compound  space group  system  functional  electronic specific heat coefficient [mJ/(mol K²)]  measured
Sc2PdCu2  I4/mmm  -  PBEsol+DMFT  5.845  -
cobalt cyanamide (CoCN2)  P63/mmc  -  PBEsol+DMFT  5.528  -
TiZnGa  P63/mmc  -  PBEsol+DMFT  3.642  -
1T-NbSe2  P-3m1  -  PBEsol+DMFT  4.752  NbSe2 (P63/mmc): Sommerfeld coefficient = 19.08 mJ/(mol K²) (from 0.6 to 10 K, by relaxation calorimetry, on a single crystal)
LaCrC2  Amm2  8 GPa  PBEsol+DMFT  14.908  -
LaRhBN  P4/nmm  (001) surface, 14.9 Å film  PBEsol+DMFT  2.252  -
B2 cobalt monosilicide (CoSi)  -  uniaxial strain ε = +1% along [001]  PBEsol+DMFT  6.592  unstrained CoSi (B20, P213): Sommerfeld coefficient = 1.1 mJ/(mol K²)
FePSe  Immm  -  PBEsol+DMFT  10.644  -
PtNi7  P-6m2  -1.2% biaxial strain in the (0001) plane  PBEsol+DMFT  141.76  -
La2Ru2GeSi  P4mm  -  PBEsol+DMFT  10.782  -
tetragonal dimolybdenum nitride (Mo2N)  -  -  PBEsol+DMFT  6.321  -
Y2Mo2O7  Fd-3m  uniaxial strain ε = +0.8% along [001]  PBEsol+DMFT  139.0  -
Pt5PdCu6  P2/m  (001) surface, 13.0 Å slab  PBEsol+DMFT  24.98  -
ScRu2Bi  Fm-3m  (110) surface, 4.5 Å slab  PBEsol+DMFT  9.908  -
Co4Cu  R-3m  (0001) surface, 10.1 Å film  PBEsol+DMFT  77.95  -
RuFe3Zn4  P4/mmm  using the RuFe3Al4 cell parameters  PBEsol+DMFT  169.20  -
WMn2Ga  P4/mmm  (110) surface, 6.3 Å slab  PBEsol+DMFT  39.368  -
Ti7Fe6  R-3m  -  PBEsol+DMFT  73.74  -
Fe3C  Pnma  -  PBEsol+DMFT  33.560  Sommerfeld coefficient = 6.24 mJ/(mol K²)
Cr2B3  Cmcm  -  PBEsol+DMFT  10.995  -
NiSn2  I4/mcm  -  PBEsol+DMFT  3.552  -
LaTaNbIr2  I-4m2  -  PBEsol+DMFT  7.820  -
NbRu4Al3  Cmmm  under biaxial strain of -1.6% in the (100) plane  PBEsol+DMFT  7.976  -
Ti2InC MAX phase  -  under biaxial strain of +1.2% in the (10-10) plane  PBEsol+DMFT  3.060  -
RhPt2Zn  I-4m2  -  PBEsol+DMFT  15.668  -
TiGaAl  I41/amd  (001) surface, 6.0 Å slab  PBEsol+DMFT  4.059  -
ZrTaNb  P3m1  -  PBEsol+DMFT  10.716  -
RuSn2  I4/mcm  -  PBEsol+DMFT  5.283  -
Fe7Cr6  R-3m  under biaxial strain of +2% in the (0001) plane  PBEsol+DMFT  81.87  -
CoNiTe4  C2/m  (010) surface, 3.8 Å film  PBEsol+DMFT  16.242  -
TiTaC  R3m  -  PBEsol+DMFT  4.989  -
Ti3TaCN  Amm2  -  PBEsol+DMFT  7.326  -